{"compound": "Ti2NbIn", "space_group": "Fm-3m", "method": "PET-OMat-S (machine-learned potential)", "remark": "without LO-TO splitting", "top zone-centre optical mode [cm-1]": 230}
{"compound": "ε-Cu3Sn", "space_group": "Pmmn", "system": "+4.5% shear strain between [010] and [100]", "method": "r2SCAN", "remark": "without LO-TO splitting", "top zone-centre optical mode [cm-1]": 223}
{"compound": "MgCu2In2S5", "space_group": "Cm", "system": "+4.5% biaxial strain in the (010) plane, other dimensions held", "method": "r2SCAN", "remark": "without LO-TO splitting", "top zone-centre optical mode [cm-1]": 332}
{"compound": "cadmium indium sulfide (CdIn2S4)", "space_group": "No. 82", "method": "PBEsol", "remark": "without LO-TO splitting", "top zone-centre optical mode [cm-1]": 319, "measured": "CdIn2S4 (spinel, Fd-3m): highest zone-centre phonon 366 cm⁻¹ (single crystal, Raman, A1g mode)"}
{"compound": "indium antimonate (InSbO4)", "space_group": "No. 63", "method": "HSE06", "remark": "without LO-TO splitting", "top zone-centre optical mode [cm-1]": 824}
{"compound": "ZnSiAsP", "space_group": "No. 24", "method": "r2SCAN", "remark": "without LO-TO splitting", "top zone-centre optical mode [cm-1]": 464}
{"compound": "In3Ga2AsBi4", "space_group": "No. 44", "method": "r2SCAN", "remark": "without LO-TO splitting", "top zone-centre optical mode [cm-1]": 193}
{"compound": "ordered Cs1.5Li1.5P", "space_group": "No. 166", "method": "HSE06", "remark": "without LO-TO splitting", "top zone-centre optical mode [cm-1]": 524}
{"compound": "NbPdSi", "space_group": "No. 194", "method": "PBEsol", "remark": "without LO-TO splitting", "top zone-centre optical mode [cm-1]": 346}
{"compound": "Ca2BrClF2", "space_group": "P4mm", "method": "r2SCAN+rVV10", "remark": "without LO-TO splitting", "top zone-centre optical mode [cm-1]": 355}
{"compound": "Ag2HgSnS4", "space_group": "I-42m", "system": "-0.5% uniaxial strain along [001]", "method": "MACE-MPA-0 (machine-learned potential)", "remark": "without LO-TO splitting", "top zone-centre optical mode [cm-1]": 298}
{"compound": "Fe3Ge", "space_group": "Pm-3m", "system": "-1% uniaxial strain along [111]", "method": "SevenNet-0 (machine-learned potential)", "remark": "without LO-TO splitting", "top zone-centre optical mode [cm-1]": 216}
{"compound": "AlTi2O5", "space_group": "No. 63", "method": "PBEsol+U", "remark": "without LO-TO splitting", "top zone-centre optical mode [cm-1]": 780}
{"compound": "Cu2C", "space_group": "No. 225", "method": "PBEsol", "remark": "without LO-TO splitting", "top zone-centre optical mode [cm-1]": 354}
{"compound": "Ga4Al3N7", "space_group": "No. 160", "method": "PET-OMat-S (machine-learned potential)", "remark": "without LO-TO splitting", "top zone-centre optical mode [cm-1]": 738}
{"compound": "ZrPd2Au", "space_group": "No. 139", "system": "20 GPa", "method": "PBEsol", "remark": "without LO-TO splitting", "top zone-centre optical mode [cm-1]": 219}
{"compound": "sinoite (disilicon dinitride oxide)", "system": "ε_biax = +1.5% in the (001) plane", "method": "r2SCAN", "remark": "without LO-TO splitting", "top zone-centre optical mode [cm-1]": 1057}
{"compound": "Mg3ZnO4", "space_group": "R-3m", "system": "-0.8% uniaxial strain along [1-100]", "method": "PBEsol", "remark": "without LO-TO splitting", "top zone-centre optical mode [cm-1]": 653}
{"compound": "LiFeO3", "space_group": "No. 148", "method": "MACE-MPA-0+D3(BJ) (machine-learned potential)", "remark": "without LO-TO splitting", "top zone-centre optical mode [cm-1]": 469}
{"compound": "CaRhP", "space_group": "No. 194", "method": "PBEsol", "remark": "without LO-TO splitting", "top zone-centre optical mode [cm-1]": 369}
{"compound": "YScW2N6", "space_group": "No. 15", "method": "r2SCAN", "remark": "without LO-TO splitting", "top zone-centre optical mode [cm-1]": 1052}
{"compound": "Mg2PbF6", "space_group": "No. 162", "method": "PBEsol", "remark": "without LO-TO splitting", "top zone-centre optical mode [cm-1]": 454}
{"compound": "GeRuTe", "space_group": "No. 14", "method": "r2SCAN", "remark": "without LO-TO splitting", "top zone-centre optical mode [cm-1]": 258}
{"compound": "Ga2B3N5", "space_group": "No. 8", "method": "PET-MAD-S 1.6 (machine-learned potential)", "remark": "without LO-TO splitting", "top zone-centre optical mode [cm-1]": 1072}
{"compound": "Mn2ScO5", "space_group": "No. 55", "method": "r2SCAN+U", "remark": "has imaginary modes; without LO-TO splitting", "top zone-centre optical mode [cm-1]": 742}
{"compound": "YbPdH3", "space_group": "No. 221", "method": "r2SCAN", "remark": "without LO-TO splitting", "top zone-centre optical mode [cm-1]": 1216}
{"compound": "Y5C", "space_group": "No. 166", "method": "r2SCAN+D3(BJ)", "remark": "without LO-TO splitting", "top zone-centre optical mode [cm-1]": 418}
{"compound": "WZ indium(III) phosphide", "system": "+1.5% shear deformation between [11-20] and [0001]", "method": "r2SCAN", "remark": "without LO-TO splitting", "top zone-centre optical mode [cm-1]": 332, "measured": "unstrained InP (zinc blende, F-43m): highest zone-centre phonon 302 cm⁻¹ (confocal micro-Raman)"}
{"compound": "Mo2P3", "space_group": "No. 187", "method": "HSE12s", "remark": "without LO-TO splitting", "top zone-centre optical mode [cm-1]": 596}
{"compound": "half-Heusler TaIrGe", "method": "PBEsol", "remark": "without LO-TO splitting", "top zone-centre optical mode [cm-1]": 209}
{"compound": "PtB2S4O16", "space_group": "P-1", "method": "r2SCAN+rVV10", "remark": "without LO-TO splitting", "top zone-centre optical mode [cm-1]": 1407}
{"compound": "Zr3HfN4", "space_group": "Pmm2", "method": "SevenNet-0 (machine-learned potential)", "remark": "without LO-TO splitting", "top zone-centre optical mode [cm-1]": 610}